Compound & Space group & Case & Method & Result & measured \\
\hline
cobalt difluoride & P42/mnm & - & revPBE & shear modulus of a randomly oriented polycrystal 22.5 GPa; aggregate Young's modulus 62.2 GPa; isotropic transverse contraction ratio 0.383; C11 92.0 GPa; C12 86.4 GPa; C13 72.2 GPa & shear modulus = 39.2 GPa (single crystal, Voigt-Reuss-Hill average of measured single-crystal constants), Poisson's ratio = 0.347 (rutile, 298 K, Hill average from single-crystal elastic constants, ultrasonic pulse) \\
α-Ga4GeO8 & C2/m & Mo substituting for Ga (4-fold site), 8.33% Mo & HISS & computed widest gap in the density of states around E_F 3.001 eV; computed E_gap (HOMO-LUMO) 2.169 eV; net spin magnetisation per cell 1 μ_B; highest spin moment of any atom 0.588 μ_B & - \\
PdHg & P213 & (001) surface, 13.0 Å film & HSE12 & workfunction 4.39 eV & - \\
Ca2Mn3O8 & C2/m & transition: either & HSE06 fit to orders & paramagnetic Curie temperature θ_p by energy-mapping analysis with HSE06 -9 K & Curie-Weiss temperature = -150.5 K (by magnetic susceptibility, on a polycrystal) \\